Computed values

Sc2Zn (Cmcm)
functional: DFT-r2SCAN
Sc 3d projected DOS at the Fermi level (states/eV per Sc atom): 1.22
Zn 3d projected DOS at the Fermi level (states/eV per Zn atom): 0.023

ordered Hf0.75Ti0.25O2 (I-42m, tetragonal)
functional: DFT-r2SCAN
V/N: 10.9 Å³ per atom

Ta4AlC3(0001) (P63/mmc) grown on Sm2O2Te(102) (I4/mmm)
functional: r2SCAN+rVV10
smallest cross-interface atomic separation: 2.11 angstrom
interfacial dipole: 2.62 eV

Ti2NiB2 (Cmmm, orthorhombic)
functional: DFT-r2SCAN
mean net atomic charge of Ti from Bader analysis: 1.47 e
mean net atomic charge of Ni from Bader analysis: -0.87 e
mean net atomic charge of B from Bader analysis: -1.04 e

ordered AgAlTe1.5S0.5 (C2, monoclinic)
functional: r2SCAN+rVV10
vib. free energy (50 K): 29 meV per atom
vib. free energy (100 K): 22 meV per atom
vib. free energy (200 K): -3 meV per atom
vib. free energy (298 K): -38 meV per atom
vib. free energy (600 K): -190 meV per atom
vib. free energy (1000 K): -450 meV per atom

α-quartz silica (P3221, trigonal), N substitutional on O neighboring a Hf substitutional on Si
functional: DFT-HSE06
remark: the host may rearrange around Hf_Si–N_O(+4); Hf_Si–N_O(+4) may not be converged
complex binding energy (positive means attraction) for p-type limit, E_F = E_v: 1.84 eV

Cd5HgSSe5 (R3, rhombohedral)
functional: DFT-HSE06
calculated lowest direct bandgap: 1.308 eV

Y3PdGa3 (C2/m, monoclinic)
functional: DFT-r2SCAN
electronic DOS at the Fermi energy: 0.49 per eV per atom

Fe5Si (P-62m, hexagonal), lattice fixed to that of Ni5Si
functional: vdW-DF-C09
net magnetization: 0.73 μB/atom

CaGd4O7 (P-1, triclinic)
functional: DFT-r2SCAN
magnetization: 0.23 T

YMg2Cr3S8 (R-3m)
functional: DFT-r2SCAN
avg. Bader vol. (Y): 13.8 Å^3
avg. Bader vol. (Mg): 6.6 Å^3
avg. Bader vol. (Cr): 10.0 Å^3
avg. Bader vol. (S): 28.3 Å^3

As2TeSe2 (R3m, rhombohedral)
functional: r2SCAN+rVV10
mean net atomic charge of As from Bader analysis: 0.47 e
mean net atomic charge of Te from Bader analysis: -0.03 e
mean net atomic charge of Se from Bader analysis: -0.45 e

K3ZrIr2O9 (P63/mmc, hexagonal), at T = 300 K
functional: DFT-r2SCAN
phonon thermal conductivity (κ_ph): 3.8 W m-1 K-1
isotopically pure lattice thermal conductivity: 3.9 W m-1 K-1
lattice contribution to the thermal conductivity with 100 nm grains: 2.9 W m-1 K-1
phononic thermal diffusivity: 1.6 mm²/s
volumetric heat capacity at constant volume: 2.45 MJ/(m³ K)
anharmonic phonon linewidth as a percentage of phonon frequency (weighted by heat capacity): 1.7

C2H7N4NaO2 (Pnma)
functional: r2SCAN + SOC
valence-band spin splitting: 0.00 meV
spin-splitting coefficient α_VB: 0.00 eV Å
SOC-induced conduction-band spin splitting: 0.00 meV
spin-splitting coefficient α for conduction electrons: 0.00 eV Å

CaCuF4 (I4/mcm)
functional: DFT-r2SCAN
dν/dP of the highest-wavenumber mode: 5.7 cm-1/GPa
Grüneisen parameter of the highest-frequency mode: 0.97
γ_min for phonon modes with ω ≥ 50 cm-1: -0.8
B: 87 GPa

PbMgSnTe3 (Imm2, orthorhombic)
functional: AM05
lowest optical phonon frequency at Γ (imaginary shown as negative): 37.34 cm⁻¹

lithium triniobate (LiNb3O8) (Cmcm, orthorhombic), Nb-on-Li antisite
functional: r2SCAN with HSE06 band edges
remark: further charges may be stable
no. of unpaired electrons for defect charge +4: 0.00
no. of unpaired electrons for defect charge +3: 1

Hf3Ni5 (Cmcm, orthorhombic), (113) surface, without spin polarization
functional: DFT-r2SCAN
electron work function: 4.05 eV

ZrPtNiZn (I-4m2, tetragonal)
functional: MS-B86bl
V/N: 15.3 Å³ per atom

beta-gallium oxide (C2/m, monoclinic), Si substitutional on Ga neighboring a F substitutional on O
functional: DFT-r2SCAN
relative energy of the most stable configuration found at 3.3 Å separation (q = +2, closest pair set to zero): -0.47 eV
relative energy of the most stable configuration found at 3.55 Å separation (q = +2, closest pair set to zero): -0.39 eV
relative energy of the most stable configuration found at 4.29 Å separation (q = +2, closest pair set to zero): -0.30 eV
relative energy of the most stable configuration found at 4.49 Å separation (q = +2, closest pair set to zero): -0.42 eV

La5ZnTe4 (I4/m, tetragonal)
functional: r2SCAN+rVV10
unscreened intraband plasma energy: 2.05 eV
lowest bare plasma energy over all polarisations: 1.88 eV
lowest plasmon energy ħω_pl: 10.66 eV
plasmonic FOM (−Re ε/Im ε) at 633 nm: 0.14
percentage of solar radiation absorbed by an opaque slab: 57 %
luminous transmittance T_lum for a 10 nm thin film: 66 %

Sr3Cr2O8 (R-3m, rhombohedral)
functional: DFT-r2SCAN
V/N: 13.8 Å³ per atom
measured: volume 13.89 Å³/atom (diffraction)

AgBiSn2Te4 (P2/m, monoclinic)
functional: r2SCAN+rVV10
minimum silver–tellurium bond distance d_min: 3.01 angstrom
minimum tin–tellurium bond distance d_min: 3.09 angstrom
minimum bismuth–tellurium bond distance d_min: 3.12 angstrom

Nb5Sb4 (I4/m, tetragonal)
functional: DFT-r2SCAN
mean net atomic charge of Nb from Bader analysis: 0.64 e
mean net atomic charge of Sb from Bader analysis: -0.80 e

yttrium monosilicide (111) (Cmcm) grown on zinc fluoride (110) (P42/mnm)
functional: r2SCAN+rVV10
remark: this method failed a lab check: work of separation
interfacial work of separation: 1.45 J/m²

SrAg4As2 (P42/mnm, tetragonal)
functional: DFT-r2SCAN
mean net atomic charge of Sr from Bader analysis: 1.45 e
mean net atomic charge of Ag from Bader analysis: 0.04 e
mean net atomic charge of As from Bader analysis: -0.80 e

Ti4GaPN2 (P-6m2)
functional: DFT-r2SCAN
worst-axis ρ_0λ: 22.8 ×10⁻¹⁶ Ω m²

CrRh3As4 (Pm)
functional: DFT-r2SCAN
mean net atomic charge of Cr from Bader analysis: 0.94 e
mean net atomic charge of Rh from Bader analysis: -0.13 e
mean net atomic charge of As from Bader analysis: -0.14 e

ordered GeTe0.875Se0.125 (R3m, rhombohedral), at T = 300 K
functional: r2SCAN+rVV10
phonon frequency at which cumulative κ_lat reaches 50% of the total: 45 cm⁻¹
phonon frequency at which cumulative κ_lat reaches 90% of the total: 97 cm⁻¹

Lu2Cu2In (P4/mbm, tetragonal)
functional: r2SCAN+rVV10
V/N: 19.5 Å³ per atom

MnZnSi (P4/nmm, tetragonal)
functional: DFT-PBEsol
remark: not the ground state
lowest optical phonon frequency at Γ (imaginary shown as negative): 114.2 cm⁻¹

Ca3MgAu3 (Cmcm)
functional: DFT-r2SCAN
luminous transmittance T_lum for a 10 nm thin film: 41 %
hyperbolic bandwidth: 0.00 eV
average interband ε₂ between 800 and 2500 nm: 39